PtCoOSe in R3m, no. 160, (11-20) facet, t_film = 6.1 Å / DFT (PBEsol) / surface IP 4.98 eV
KNaLuF5 in C222_1, no. 20, gap: HSE06, wavelength: 589, thickness: 500 / r²SCAN+rVV10 with independent particles and HSE06's gap, at long wavelengths / n(0) (IPA) 1.43 / long-wavelength birefringence in the independent-particle approximation 0.008
K9Rh2O9 in P1, no. 1 / DFT (r2SCAN) / magnetization M 0.35 μ_B/atom
BaMn2OS2 in P4/mmm / r²SCAN+rVV10 / largest atomic magnetic moment 3.87 Bohr magnetons / μ_0M_s 0.00 T / lowest energy among non-FM spin configurations, referenced to FM -197 meV per magnetic atom
CaGaC in P4/nmm, no. 129 / DFT (PBEsol) / lowest optical phonon frequency at Γ (imaginary shown as negative) 37.91 cm-1
cobalt antimony sulfide (CoSbS) in P2_13, no. 198 / PET-OMAD-S (machine-learned potential) / polycrystalline shear modulus in the Voigt-Reuss-Hill approximation 86.64 GPa / isotropic Young's modulus in the Voigt–Reuss–Hill (VRH) scheme 211.8 GPa / elastic constant C11 265.8 GPa / elastic constant C12 57.84 GPa / elastic constant C44 76.69 GPa / VRH Poisson's ratio 0.222
Mg(HSO4)2·H2O in P2/c, no. 13 / r²SCAN+D3 / D_calc 2.36 g/cc / decomposition energy (negative if stable) 26 meV atom⁻¹
RhPtIr2 in P4/mmm / DFT (r2SCAN) / E_f 0.25 eV per atom
D022 NbGa3 / DFT (PBEsol) / ρλ perpendicular to the c-axis 51.22 10⁻¹⁶ Ω m² / ρλ along the c-axis 35.47 10⁻¹⁶ Ω m²
TaP in I41md / DFT (PBE) / cell volume per atom 15.9 Å³/atom
InS in P63/mmc, sheet, 4 layers / PBE+D3(BJ) / energy of cleavage 0.30 J/m²
NaBiNb2O7 in P2_12_12_1, no. 19 / hybrid DFT (HSE06) / E_f -2.32 eV per atom
KCu2ClF5 in Cc, no. 9 / DFT (r2SCAN) / E_f -1.89 eV per atom
Bi2Ge2S5 in P-3m1 / optB86b-vdW / D_calc 5.72 g/cc / decomposition energy (negative if stable) 41 meV atom⁻¹
NaSnN in P6_3mc, no. 186 / HSE06+D3 / calculated electronic band gap 2.03 eV
LiNi2Si in Fm-3m, no. 225, in the unit cell of LiCu2Si / DFT (PBEsol) / D(E) averaged from about 0.2 eV below to about 0.2 eV above EF 0.643 states/eV per atom / average vF 4.798 10⁵ m/s / maximum local spin moment 0.000 Bohr magnetons
ordered Ga0.5Al0.5P in P3m1, no. 156 / r²SCAN+D4 / cell volume per atom 20.2 Å³/atom
Ga2AlTe3 in C2/m, no. 12 / r²SCAN+rVV10 / calculated electronic band gap 1.26 eV
HfTi2N3Br3 in Pmmn, no. 59 / DFT (PBE) / D_calc 4.63 g/cc / decomposition energy (negative if stable) 22 meV atom⁻¹ / crystal binding energy relative to isolated atoms 5.56 eV per atom
AlCu3 in Pmmm / DFT (PBEsol) / electron-phonon coupling constant λ 0.234 / 300 K electron mean free path 20.00 nm
Li3Bi in R3m / DFT (r2SCAN) / D_calc 4.59 g/cc / crystal binding energy relative to isolated atoms 2.37 eV per atom [experiment: Li3Bi (cubic, Fm-3m): density = 4.98 g/cm³]
CsBeVS4 in I-4, no. 82 / r²SCAN+rVV10 / magnetization M 0.00 μ_B/atom
BN in F-43m, -3% biaxial strain in the (110) plane / HSE06@PBE / calculated electronic band gap 5.48 eV [experiment: unstrained BN (cubic, F-43m): band gap = 6.4 eV]
GeAsP in Pmc2_1, no. 26 / r²SCAN+rVV10 / cell volume per atom 23.7 Å³/atom
palladium(III) oxide (Pd2O3) in R-3c, no. 167 / DFT (PBE) / bulk modulus K 179 GPa
AgPN2 in I-4m2, no. 119 / TASK / TASK-calculated energy separation between the lowest direct gap and the fundamental gap 0.46 eV
platinum (Pt), external pressure of 1.5 GPa / PW91 / calculated electronic band gap 0.00 eV [experiment: Pt (Fm-3m) at ambient pressure: band gap = 0 eV (a metal, no gap)]
iridium oxide (IrO2) in P4_2/mnm, no. 136, (001)-plane biaxial strain: +2.4% / DFT (r2SCAN) / 300 K lattice-scattering resistivity in the basal plane 8.773 uOhm cm / phonon-limited resistivity along the c axis at 300 K 15.70 uOhm cm / electron-phonon coupling constant λ 0.181 / 300 K electron mean free path 12.97 nm [experiment: unstrained IrO2 (rutile, P42/mnm): resistivity = 28 μΩ cm (single crystal, in the basal plane, 300 K, resistivity), resistivity = 49 μΩ cm (single crystal, along c, 300 K, resistivity)]
PbZnS2 in R-3m, no. 166 / hybrid DFT (HSE06) / calculated electronic band gap 0.77 eV
TaO2I in Imm2, no. 44 / hybrid DFT (HSE06) / calculated electronic band gap 1.41 eV
LiAg2Br3 in Cmmm, no. 65, (100) facet, t_film = 8.4 Å / hybrid DFT (HSE06) / surface IP 5.87 eV
Sc2GaN3 in I4/mmm, no. 139 / DFT (PBEsol) / bulk modulus K 210 GPa